Calculated properties

Calculations on zinc-blende ZnO (-1.5% uniaxial strain along [111]) with SCAN yield a volume of 12 Å^3/atom. As measured, unstrained ZnO (P63mc) has a volume of 11.90 Å³/atom (293 K, diffraction).

With GGA-PBEsol, we obtain for BaHg2Pb2 [I4/mmm] a density ρ of 10.33 g/cc and a DOS at the Fermi level of 0.35 per eV per atom.

Calculations on GeLaRhSi [Cmcm] with PET-OMat yield an isochore slope dP/dT at 300 K computed with a machine-learned force field of 2.87 MPa/K.

Calculations on FLi<sub>3</sub>O<sub>3</sub>Ti [Pmn2<sub>1</sub>] with r²SCAN yield a magnetic moment of 0.0 μB per atom.

Calculations on Li<sub>4</sub>Mn<sub>2</sub>Sb<sub>3</sub> [Imm2] with r²SCAN yield a ΔH<sub>f</sub> of -0.5 eV per atom.

With GGA-PBE, we obtain for F<sub>6</sub>GdRh [R-3] a density ρ of 4.50 g/cc, an energy relative to competing phases of 24 meV per atom and an E<sub>coh</sub> per atom of 4.81 eV per atom.

Calculations on ZrSiC2 [R3m] (+1.5% uniaxial strain along [0001]) with GGA-PBEsol yield a directional harmonic mean hole mass ⟨1/m<sub>h</sub>*⟩⁻¹ of 0.758 m_0, a C11 of 286.4 GPa, a C12 of 89.95 GPa, a C13 of 85.32 GPa and a C33 of 350.0 GPa.

With GGA-PBE, we obtain for Ca2PH [R-3m] a density ρ of 2.10 g/cc and an E<sub>coh</sub> per atom of 3.22 eV per atom.

With HSE06@PBE, we obtain for MgCd2HgSe4 [Pmm2] (+3% uniaxial strain along [010]) a computed electronic band gap of 1.2 eV.

Calculations on LuCuSn [P63mc] with GGA-PBEsol yield a magnetic moment of 0.0 μB per atom.

Calculations on cubic boron monoarsenide [F-43m] (+2.4% uniaxial strain along [111]) with GGA-PBEsol yield a length of lattice vector a of 4.809 Å, a density ρ of 5.123 g/cc, an average distance from each atom to its closest neighbor of 2.074 Å, a shortest B nearest-neighbour distance of 2.074 Å, a longest center-to-vertex distance in the B coordination polyhedron of 2.107 Å and a ⟨ε<sub>⊥</sub>⟩ of -0.237 %. Experiment gives unstrained BAs (F-43m) a density of 5.22 g/cm³. Experiment gives unstrained BAs (zincblende, F-43m) a = 4.78 Å (298 K).

Calculations on Li [Im-3m] (-3% biaxial strain in the (001) plane) with GGA-PBEsol yield a density of electronic states g(E) within roughly 0.2 eV on either side of the Fermi level of 0.487 states/eV per atom, a mean Fermi speed of 8.246 10⁵ m/s, a free-carrier plasma energy averaged over all directions of 6.713 eV, a ħω_p,ab of 6.726 eV, a ħω_p,c of 6.686 eV and an orientation-averaged ρλ product of 9.382 10⁻¹⁶ Ω m². Experimentally, unstrained Li (Im-3m) has a plasma energy of 6.4 eV (Drude fit to optical data) and a plasma energy of 6.4 eV (by fitting optical data).

Calculations on ytterbium orthophosphate [Cmcm] with r²SCAN yield a density ρ of 5.70 g/cc, an energy relative to competing phases of 83 meV per atom and an E<sub>coh</sub> per atom of 5.79 eV per atom.

Calculations on STeV [C2/m] with r²SCAN yield a volume of 24 Å^3/atom.

Calculations on WMn2B [I4/mcm] with r²SCAN yield a density ρ of 9.90 g/cc, an E<sub>coh</sub> per atom of 5.25 eV per atom and a DOS at the Fermi level of 0.352 per eV per atom.

With PBEsol, Reuss's bound at 300 K, we obtain for magnesium nitride chloride [R-3m] a B<sub>R</sub> (300 K, PBEsol) of 78.9 GPa.